| Formula | Space group | Theory | Modulus of rigidity [GPa] | Young's modulus [GPa] | Transverse contraction ratio | Density ρ [g cm⁻³] | Modulus of hydrostatic compression [GPa] | Universal anisotropy | observed |
|---|---|---|---|---|---|---|---|---|---|
| calcite-type AlBO₃ | R3̄c, No. 167 | r2SCAN | 153 | 375 | 0.22 | 3.60 | 221 | 0.45 | bulk modulus = 207.2 GPa (synchrotron powder XRD in a diamond anvil cell at room temperature) |